Simulation summary

- TaNb14Zn [P4/mmm]: r2SCAN meta-GGA calculated energy band gap 0.00 eV
- ScOI [Pmmn]: AK13 calculated energy band gap 2.58 eV
- 1T-SnSe2: HSE06+D3(BJ) calculated energy band gap 1.02 eV; vs experimental value: band gap 1.21 eV (300 K, piezoreflectance)
- AsTe [C2/c], P = 3 GPa: r2SCAN+D3(BJ) calculated energy band gap 0.00 eV
- K3V2Cl7 [I4/mmm]: HSE06 hybrid DFT calculated energy band gap 4.02 eV
- SrBi2O3(TeO3) [R3]: HSE06 hybrid DFT calculated energy band gap 3.72 eV
- YbTaH7 [P2_1/m]: HSE06 hybrid DFT calculated energy band gap 1.15 eV
- AgGaCr4S8 [F-43m]: r2SCAN meta-GGA calculated energy band gap 1.25 eV
- Ba9La2Ti12O36 [Cm]: r2SCAN meta-GGA calculated energy band gap 2.71 eV
- PdCrO4 [Cmmm]: HSE06 hybrid DFT calculated energy band gap 1.47 eV
- TlAg2RhF6 [R-3]: r2SCAN meta-GGA calculated energy band gap 1.93 eV
- In2SiTe6 [C2/c]: HSE06 hybrid DFT calculated energy band gap 1.23 eV
- Ta2HfB6 [P6/mmm], constrained to the Ta2NbB6 lattice: LDA (VWN) calculated energy band gap 0.00 eV
- AcHO [R-3m]: HSE06 hybrid DFT calculated energy band gap 4.41 eV
- C4H10N2O4 [Pccn], +2% biaxial (010) strain at constant perpendicular cell length: DFT-LDA calculated energy band gap 5.12 eV
- Ti3NbGe2 [Amm2]: r2SCAN meta-GGA calculated energy band gap 0.00 eV